Calculations on the (001) surface of PtSbAs (P213) (15.6 Å film) with WC (remark: doubtful: it includes the strain energy of another functional's geometry) yield a γ_surf of 1.03 J m⁻².

Calculations on monoclinic Rb2CaHg2Se4 (No. 12) with r2SCAN+rVV10 yield a hull distance of 16 meV atom⁻¹, an E_coh per atom of 2.94 eV atom⁻¹, a crystallographic density D_x of 5.76 g cm⁻³ and a formation energy with SOC of -1.146 eV atom⁻¹.

With r2SCAN, we obtain for ε-Cu3Sn (No. 63) a C11 of 176 GPa, a C12 of 89.2 GPa, a C13 of 98.0 GPa, a C22 of 158 GPa, a C23 of 106 GPa and a C33 of 208 GPa.

Calculations on MoAuSe4 (P2/m) with PBEsol yield a compression modulus of 37 GPa.

With r2SCAN, we obtain for orthorhombic ZnBeS2 (No. 31) a wavenumber of the most intense Raman band of 279 cm⁻¹, a percent area of the most intense Raman band of 34, a scattering efficiency per unit path length and solid angle of the strongest Raman peak of 81 ×10⁻⁹ per cm per sr, a Raman efficiency (total) of 240 ×10⁻⁹ per cm per sr and a mean ε_∞ of 5.22.

Calculations on rhombohedral Ge3Si11 (No. 160) with HSE06 yield a calculated E_g of 1.09 eV.

Calculations on MnPt6Ga (P4/mmm) with r2SCAN yield an occupation n_3d per Mn atom of 5.5, a centre of gravity of the occupied Mn 3d states with respect to the Fermi energy of -2.90 eV, an occupation n_5d per Pt atom of 9.0, a centre of gravity of the occupied Pt 5d states with respect to the Fermi energy of -3.49 eV, an occupation n_4s per Ga atom of 1.2 and a centre of gravity of the occupied Ga 4s states with respect to the Fermi energy of -7.13 eV.

Calculations on orthorhombic CsRbSe3 (No. 36) with r2SCAN+rVV10 yield a K/μ of 1.86, a longitudinal wave speed c_L of 2.59 km s⁻¹, a transverse sound velocity of 1.45 km s⁻¹, a mean sound velocity v_m of 1.62 km s⁻¹, a T_Debye of 147 K and a minimum lattice thermal conductivity κ_min of 0.29 W/(m·K).

Calculations on orthorhombic Cs2CeHgCl6 (No. 59) with r2SCAN+rVV10 yield a hull distance of 148 meV atom⁻¹, an E_coh per atom of 3.53 eV atom⁻¹, a crystallographic density D_x of 3.53 g cm⁻³ and a formation energy with SOC of -2.069 eV atom⁻¹.

Calculations on tetragonal Ba2MgAu4Sn3 (No. 115) with r2SCAN yield an atomic volume of 25.9 Å³/atom.

Calculations on Fe2ScF9 (P-3m1) with the RPA on the spins' coupling (on r2SCAN+U's orbitals) yield a FM stabilisation energy in the random-phase approximation (RPA) of -54 meV per magnetic atom and an exchange coupling J through a single anion (RPA) of -18.1 meV.

Calculations on a vacancy on the nitrogen sublattice (VN) in monoclinic YAl3N4 (No. 8) (2a site at (0.57, 0, 0.27)) with HSE06 (remark: further charges may be stable) yield a trap level E_t − E_v (3+/2+) of 0.53 eV, a trap depth E_c − E_t (3+/2+) of 3.21 eV, a trap level E_t − E_v (2+/1+) of 1.43 eV, a trap depth E_c − E_t (2+/1+) of 2.31 eV, a trap level E_t − E_v (1+/0) of 2.59 eV and a trap depth E_c − E_t (1+/0) of 1.14 eV.

Calculations on orthorhombic La2Mg4RhCu (No. 38) with r2SCAN yield a heat of formation of -0.34 eV atom⁻¹.

Calculations on monoclinic Sc4PSeS2 (No. 10) with r2SCAN yield a C46 of 23.8 GPa.

Calculations on monoclinic Rb2FeI4 (No. 4) with r2SCAN+U+rVV10 and HSE06 yield an ε(0) of 7.5.

With PET-OMat-S (machine-learned potential), we obtain for rhombohedral Pb4HgSTe4 (No. 166) a lowest q = 0 optical phonon frequency ν_opt (minus sign if imaginary) of 20.84 cm⁻¹.

With r2SCAN, we obtain for rhombohedral La2Au17 (No. 166) a density of states at the Fermi level with spin-orbit coupling of 0.41 per eV per atom.

Calculations on orthorhombic GdBiCr2O8 (No. 44) with r2SCAN+U yield a magnitude of the Gd spin magnetic moment with spin-orbit coupling of 6.85 μ_B, a magnitude of the Cr spin magnetic moment with spin-orbit coupling of 0.79 μ_B and a total spin magnetic moment with spin-orbit coupling of 4.99 μB per formula unit.

Calculations on triclinic C26H10N4O4 (No. 2) with r2SCAN+rVV10 yield a heat of formation of 0.04 eV atom⁻¹.

Calculations on triclinic Sc2Si4O11 (No. 2) with MACE-MPA-0+D3(BJ) (machine-learned potential) yield a lowest q = 0 optical phonon frequency ν_opt (minus sign if imaginary) of -126.8 cm⁻¹.

With r2SCAN, we obtain for cubic MnCd (No. 221) a shear modulus μ of 30 GPa and a modulus of elasticity of 79 GPa.

With r2SCAN, we obtain for orthorhombic barium yttrium oxide (BaY2O4) (No. 62) an electron polaron coupling constant α of 2.40, an E_b (electron polaron) of 159 meV, an electron effective mass including polaronic renormalisation of 1.1 m0 and an average LO phonon energy of 64 meV.

Calculations on CsGeI3 (R3m) with r2SCAN+rVV10 yield a C11 of 29.7 GPa, a C12 of 8.5 GPa, a C13 of 7.9 GPa, a C33 of 19.8 GPa, a C44 of 8.9 GPa and a C14 of 2.3 GPa.

Calculations on the (10-14) facet of rhombohedral La2Pt3Ge (No. 166) with r2SCAN yield a γ_surf of 1.02 J m⁻².

With r2SCAN, we obtain for rhombohedral LaIrZnAl (No. 160) a ρ × λ (worst axis) of 35.8 ×10⁻¹⁶ Ω m² and a charge-current spin polarization P_j of -23 %.

With r2SCAN+rVV10, we obtain for cubic LiAlCr4Te8 (No. 216) a calculated E_g of 0.30 eV.

Calculations on cubic RuIrP (No. 216) with r2SCAN yield an imaginary part of the interband dielectric function at 0.5 eV of 46, an imaginary part of the interband dielectric function at 0.75 eV of 52, an imaginary part of the interband dielectric function at 1 eV of 17, an imaginary part of the interband dielectric function at 1.25 eV of 9.7, an imaginary part of the interband dielectric function at 1.5 eV of 5.4 and an imaginary part of the interband dielectric function at 2 eV of 5.0.

With r2SCAN+rVV10 with HSE06 band edges, we obtain for a vertical MoSTe/MoS2 heterostructure of monolayers a conduction band lineup (MoSTe measured from MoS2) of 0.806 eV.

With HSE06, we obtain for rhombohedral AgVCl6 (No. 148) a calculated minimum direct band gap of 1.29 eV and a calculated band gap with SOC of 1.25 eV.

With r2SCAN, we obtain for orthorhombic dinickel boride (Ni2B) (No. 70) an ε′(633 nm) of -3.1 and a dielectric loss factor ε″ at 633 nm wavelength of 20.

With r2SCAN+rVV10 with HSE06 band edges, we obtain for a cubic Ar (110)/tetragonal HfO2 (100) heterostructure, lattice match 3 a valence band lineup (Ar measured from HfO2) of -4.63 eV and a conduction band lineup (Ar measured from HfO2) of -0.523 eV.

With PBEsol, we obtain for orthorhombic chromium disilicide (CrSi2) (No. 70) ((001) biaxial strain, ε = +3%) (remark: without LO-TO splitting) a top zone-centre optical mode of 506 cm⁻¹. Experimentally, CrSi2 (P6222) has a highest zone-centre phonon of 456 cm⁻¹ (the highest Raman-active mode, at 295 K, by Raman spectroscopy, on a single crystal).